Calculated properties

As measured, V (Im-3m) at ambient pressure has a volume of 13.86 Å³/atom (diffraction).
Task: estimate the r2SCAN meta-GGA result for body-centered cubic vanadium (8 GPa).
Answer: mean atomic volume 12.8 Å^3/atom

Task: estimate the r2SCAN meta-GGA result for SiOS in R-3.
Answer: mean atomic volume 19.4 Å^3/atom

Q: What does VASP (PBE) give for mercury in Ga32In4N36?
A: The level position in the gap, Et − E_VBM is 0.4522 eV, the energy barrier for hole capture is 0.281 eV, the T_peak (DLTS) is 247 K and the optical emission energy Eem is 2.26 eV.

Q: What does PBEsol+SOC give for GaAl3P2As2 in Pm (+1.6% uniaxial strain along [001]) (remark: doubtful)?
A: The me* is 0.33 m_0.

Task: estimate the isotropic Eliashberg theory in PBEsol result for NiAs-type scandium monotelluride.
Answer: isotropic Eliashberg Tc 0.1 K

Task: estimate the DFT (PBE) result for Hf2Ru3Sb2 in R3m.
Answer: magnetic moment 0.00 μ_B/atom

Task: estimate the HSE06 hybrid DFT result for TlPdSb2O8 in Immm.
Answer: E_form -0.95 eV per atom

Task: estimate the r2SCAN meta-GGA result for ScCrC2 in P63/mmc.
Answer: mass per unit volume 4.83 g/cm3, E_coh 6.07 eV per atom and DOS at EF 0.37 per eV per atom

Task: estimate the DFT (PBEsol) result for GaAs (gallium arsenide) ((001)-plane biaxial strain: -2%).
Answer: minimum optical phonon frequency ω_min at the Γ point (imaginary modes negative) 271.2 1/cm

In the lab, CaPb3 (Pm-3m) shows a = 4.891 Å (AuCu3 type).
Task: estimate the DFT (PBEsol) result for CaPb3 in Pm-3m.
Answer: mass per unit volume 9.534 g/cm3, nearest-neighbor distance averaged over all atoms 3.441 angstrom, lattice parameter a 4.866 angstrom, mean Ca–neighbor distance (12 nearest neighbors) 3.441 angstrom and mean Pb–neighbor distance (12 nearest neighbors) 3.441 angstrom

Q: What does rev-vdW-DF2 give for a 2D form of alpha-germanium selenide (thickness of 3 layers)?
A: The cleaving energy is 0.50 J m⁻².

Task: estimate the r2SCAN meta-GGA result for ZrNi4Sn in F-43m.
Answer: modulus of rigidity 70.5 GPa and Young's modulus 187 GPa